First-principles data

[DFT (r2SCAN)] orthorhombic Ti3BBi (Cmcm): cell volume per atom = 16.7 A^3/atom
[DFT (PBEsol)] hexagonal Sc3Cu2Zn3 (P-62m): cell volume per atom = 16.7 A^3/atom
[DFT (r2SCAN)] tetragonal Ti4Ni15Cu (P4/mmm): cell volume per atom = 11.2 A^3/atom
[r²SCAN+rVV10] hexagonal Rb6MnP4 (P6_3mc): cell volume per atom = 33.7 A^3/atom
[DFT (PBEsol)] cubic IrAl2 (Fm-3m), uniaxial strain ε = -1% along [111]: cell volume per atom = 16.7 A^3/atom
[r²SCAN+rVV10] trigonal Ag3P2S8 (P-3m1): cell volume per atom = 24.6 A^3/atom
[DFT (r2SCAN)] monoclinic Y2V3Ni (C2), spin polarisation off: cell volume per atom = 17.8 A^3/atom
[DFT (PBEsol)] MnSi2 (P6422): cell volume per atom = 11.5 A^3/atom
[r²SCAN+rVV10] orthorhombic Ca3RhBi2 (Pnma): cell volume per atom = 28.4 A^3/atom
[DFT (r2SCAN)] cubic ErPt7 (Fm-3m): cell volume per atom = 16.1 A^3/atom
[DFT (r2SCAN)] monoclinic Ag2HfF6 (C2/c): cell volume per atom = 13.0 A^3/atom
[hybrid DFT (HSE06)] monoclinic Sr2MnWO6 (P2_1/c), (100) plane strained biaxially by +1.6% (remark: not the ground state): cell volume per atom = 13.2 A^3/atom [experimental value: unstrained Sr2MnWO6 (P21/c): volume = 12.92 Å³/atom (diffraction)]